NbAs0.233P0.767 in I41md, no. 109, random substitutional alloy / r²SCAN / volume 16 Å³/atom
calcium zinc aluminum germanide (Ca2Zn4AlGe3) in P-4m2, no. 115 / r²SCAN / lattice constant a 4.176 Å / lattice constant c 10.83 Å
C10H12N2O7 in P1, no. 1 / r2SCAN+rVV10 / mean Bader charge (C) 0.70 e / mean Bader charge (H) 0.34 e / mean Bader charge (O) -1.24 e / mean Bader charge (N) -1.23 e
wurtzite aluminum nitride in P63mc, no. 186, Cl interstitial / r2SCAN with HSE06 band edges / mean phonon energy (hole capture at charge -1) 27 meV
sodium lanthanum iron iodide (NaLa6FeI12) in R-3, no. 148 / r2SCAN+rVV10 / energy above hull 32 meV/atom / cohesive energy 3.93 eV/atom / density 4.95 g/cm³ / formation energy with spin-orbit coupling -1.471 eV/atom
Pt-Mn compound PtMn7 in P-6m2, no. 187, using the PtNi7 cell parameters / GGA-PBEsol / spin polarisation near the Fermi level 0.94 %
Ca3PCl3 in Pm-3m, at 300 K / r2SCAN+rVV10 / frequency below which heat is carried in 100 nm grains (50%) 119 cm-1 / frequency below which heat is carried in 100 nm grains (90%) 230 cm-1
TiCsPo2 in C2/c, no. 15 / r2SCAN+rVV10 / energy above hull 0.0 meV/atom / cohesive energy 3.48 eV/atom / density 5.82 g/cm³ / formation energy with spin-orbit coupling -0.746 eV/atom
SnZnNi3FeTi2 in R3m, no. 160 / r²SCAN / largest atomic moment 2.02 μB / magnetisation 0.00 T / size of the spin polarisation at Fermi level 0.00 % / lead of parallel spins over the best other order -33 meV per magnetic atom
Hf-Mo-Fe compound Hf6MoFe5 in Cmmm, no. 65 / r²SCAN / resistivity times mean free path along worst axis 19.6 ×10⁻¹⁶ Ω m² / spin polarisation of current -2 %
Cs2LiAl3F12 in R-3m / r²SCAN / isochoric specific heat at 298 K 0.615 J/(g K)
calcium tin telluride (CaSn2Te4) in Cmcm, no. 63 / r2SCAN+rVV10 / permittivity at 633 nm (ε1) 10 / permittivity at 633 nm (ε2) 17
Co-Ga compound Co5Ga6 in Immm, no. 71 / r²SCAN / largest atomic moment 0.80 μB / magnetisation 0.00 T / size of the spin polarisation at Fermi level 0.00 %
CsSb2F7 in C2/c, no. 15 / r²SCAN / elastic constant (C11) 38.0 GPa / elastic constant (C12) 11.3 GPa / elastic constant (C13) 15.6 GPa / elastic constant (C22) 11.5 GPa / elastic constant (C23) 12.7 GPa / elastic constant (C33) 33.4 GPa
AlYB2O6 in R-3, no. 148 / WC / mean electron mass 1.35 m_e
rubidium terbium selenide (RbTbSe2) in R-3m, no. 166 / revPBE / volume 33 Å³/atom; vs measured: volume = 30.37 Å³/atom (153 K, diffraction)